Simulation summary

formula	space group	theory	volume per atom [Å³ per atom]	experimental value
monoclinic Ba4B2ON4	C2/m, no. 12	r²SCAN	20.3	Ba4B2ON4 (Cmce): volume = 19.11 Å³/atom (diffraction)
trigonal CsKCrO4	P3m1, no. 156	r²SCAN	19.5	-